| compound | symmetry | case | functional | remark | result | lab value |
|---|---|---|---|---|---|---|
| ordered CrBr3.5Cl0.5 | Cm, No. 8 | lattice fixed to that of Mo2Br7Cl | HSE06 | - | largest spin moment on one atom 3.006 μB | - |
| MnAl3 | P42/mnm, No. 136 | biaxially strained by +1.6% in the (001) plane, cell otherwise fixed | r2SCAN | - | largest spin moment on one atom 1.189 μB | - |
| HfVSnS6 | Cm, No. 8 | isolated sheet, 1 layer thick | r2SCAN+rVV10 | - | largest spin moment on one atom 1.105 μB | - |
| CrGaV2O8 | C2/m, No. 12 | - | r2SCAN | - | largest spin moment on one atom 2.505 μB | - |
| MnSnS4 | P2/m, No. 10 | ferromagnetic (001) sheets with alternating magnetization | rev-vdW-DF2 | - | largest spin moment on one atom 2.834 μB; energy relative to the ferromagnetic start 18.64 meV per Mn atom | - |
| CoZrF6 | R-3, No. 148 | - | HSE06 | - | largest spin moment on one atom 2.758 μB | - |
| RhSe2O8 | C2/m, No. 12 | - | HSE06+D3(BJ) | - | largest spin moment on one atom 0.737 μB | - |
| H4CuBO4Cl | P4/n | neutral Cl-on-Cu antisite, 44-atom cell | PBEsol | - | largest spin moment on one atom 0.688 μB | - |
| LaMnSbO6 | P312 | +1% biaxial strain in the (0001) plane | r2SCAN+rVV10 | - | largest spin moment on one atom 2.655 μB; orbital moment of the most magnetic element -0.019 μB; energy relative to the unstrained cell 2.412 meV/atom; mean in-plane stress, positive in tension 2.938 GPa | - |
| RhCo3Al4 | P4/mmm, No. 123 | neutral Va(Co) center (site 1 of 2), 32-atom supercell | SOGGA11 | - | largest spin moment on one atom 0.096 μB | - |
| beta-HCoO2 | - | neutral Va(Co) center, 64-atom supercell | r2SCAN | doubtful: the cell's symmetry or starting geometry may have kept it from a lower structure | largest spin moment on one atom 0.274 μB | - |
| ScCoC | P42/mmc, No. 131 | ferromagnetic (001) sheets with alternating magnetization | PBEsol | doubtful | largest spin moment on one atom 0.000 μB | - |
| Fe2AgS4 | Fd-3m, No. 227 | - | HSE12s | not the ground state | largest spin moment on one atom 3.189 μB | - |
| K2NaCrH6 | Fm-3m, No. 225 | (1 1 0) face, 8.5-Å-thick slab | r2SCAN | - | largest spin moment on one atom 3.026 μB | - |
| Ba3Gd2Se6 | I4/mmm, No. 139 | - | HSE06 | - | largest spin moment on one atom 6.873 μB | - |
| perovskite KUO3 | - | - | PBEsol+U | - | largest spin moment on one atom 0.864 μB | ordered moment = 0.2 μB (for U, roughly, at a low temperature, by neutron diffraction, on a powder) |